First-principles data

crystal	symmetry	system	theory	remark	result	observed
ZnAlBO4	I-4	-0.8% equibiaxial strain in (001)	DFT-PBEsol	-	calculated band-gap energy 4.04 eV	-
X2-Y2SiO5	-	+1.5% equibiaxial strain in (010)	DFT-PBEsol	-	atomic volume 13.6 A^3/atom	unstrained Y2SiO5 (C2/c): volume = 13.83 Å³/atom (diffraction)
SrPdZnSn2	P4/nmm	-	DFT (r2SCAN)	-	electric field gradient (EFG) Vzz at strontium nuclei 3.75 ×10²¹ V/m²; (Vxx − Vyy)/Vzz at the Sr site 0.00; magnitude of the Sr quadrupole coupling constant 27.7 MHz; position of the highest-frequency peak in the strontium NQR spectrum 4.61 MHz; electric field gradient (EFG) Vzz at palladium nuclei -3.29 ×10²¹ V/m²; (Vxx − Vyy)/Vzz at the Pd site 0.00	-
Ti4In2BN	P-3m1	-	DFT (r2SCAN)	-	magnitude of the B quadrupole coupling constant 0.124 MHz; position of the highest-frequency peak in the boron NQR spectrum 0.062 MHz; electric field gradient (EFG) Vzz at nitrogen nuclei -0.44 ×10²¹ V/m²; (Vxx − Vyy)/Vzz at the N site 0.00; magnitude of the N quadrupole coupling constant 0.217 MHz; position of the highest-frequency peak in the nitrogen NQR spectrum 0.163 MHz	-
Sc4FePd3Sb4(210) slab	P-43m	-	r2SCAN+rVV10	-	γ_surf 1.55 J m-2	-
Bi4Al7CrO18	P2	-	r2SCAN+U	-	elastic constant C44 85.2 GPa; elastic constant C55 102 GPa; elastic constant C66 62.2 GPa; elastic constant C15 -0.5 GPa; elastic constant C25 5.8 GPa; elastic constant C35 -3.3 GPa	-
MgZn4Co6O16	Cm	-	r2SCAN+U	-	magnetic Curie temperature 18 K; mean-field transition temperature TMF 99 K; Weiss temperature 86 K; bandwidth of the spin-wave dispersion 83 meV	-
ordered Ga0.5Al0.5P	P3m1	+3.6% shear deformation between [1-100] and [0001]	DFT-PBEsol	without LO-TO splitting	maximum zone-center phonon frequency (no LO-TO splitting) 439 cm-1	-